Computed values

Compound, Space group, Method, Remark, E_form [eV/atom], experiment
Sn2Se3, P-3m1, rev-vdW-DF2, -, -0.39, -
NbTa3C, C2/m, r²SCAN, -, -0.33, -
Nb8Cu2O21, C2/m, HSE06, -, -2.50, -
Zn2TiO4, Imma, BLYP, -, -2.26, "Zn2TiO4 (spinel, Fd-3m): formation enthalpy -1652.1 kJ/mol (298.15 K)"
Pt3CTe, P21, r2SCAN+rVV10, -, -0.05, -
Ni2GdCeAs2, P-3m1, r²SCAN, -, -1.14, -
NiLa, Cmcm, MS2, -, -0.21, "formation enthalpy -49.6 kJ/mol, or -0.257 eV/atom (CrB type)"
Hf5C4N, Immm, GAM, -, -0.52, -
YSi4, P-3m1, r²SCAN, -, -0.26, -
Co3Ge7, Im-3m, r²SCAN, -, 0.04, -
AuSr3Ba4, P4/mmm, r²SCAN, -, -0.20, -
TlCuScCl6, C2, r2SCAN+U+rVV10, -, -1.57, -
CuKSe4, P213, r²SCAN, -, -0.41, -
Ca2Sb3AsP2, P1, r²SCAN, -, -0.51, -
In3Co2, P-3m1, PET-OMat-S (machine-learned potential), -, 0.06, -
CuGdKS3, Cmcm, r²SCAN, -, -1.45, -
Pb2Sn2SeSTe2, Pm, r²SCAN, -, -0.45, -
NaBC, P63/mmc, r2SCAN+D3(BJ), -, -0.17, -
dolerophanite (Cu2O5S), -, optB88-vdW, -, -1.02, formation enthalpy -927.6 kJ/mol (298 K)
Sn5EuI12, C2/m, r2SCAN+rVV10, -, -0.74, -
AlZnCu4TiSc, P4/mmm, LAK, -, -0.28, -
CrFrF4, P-62m, r2SCAN+U, -, -3.09, -
TiZrGe, P4/nmm, PET-OMat-S (machine-learned potential), -, -0.75, -
Pt4Co2Ni5, Cm, MACE-MPA-0 (machine-learned potential), -, -0.05, -
Cs4Zn2SnGeTe8, Cc, r2SCAN+rVV10, -, -0.78, -
NiNpSi3, I4mm, r²SCAN, -, -0.60, -
ZnPt3Fe, C2/c, r²SCAN, -, -0.39, -
L12 SnPd3, Pm-3m, BLYP, -, -0.37, -
AgTeI3, P1, r2SCAN+rVV10, -, -0.12, -
InPdTeO6, P42nm, r²SCAN, -, -1.07, -
CrZnO4, I-4, r2SCAN+rVV10, -, -1.71, -
Mg3P2O8, Cmce, WC, doubtful: it includes the strain energy of another functional's geometry, -2.59, "Mg3P2O8 (P21/c): formation enthalpy -3780 kJ/mol (powder, 298 K, tabulated thermochemical value)"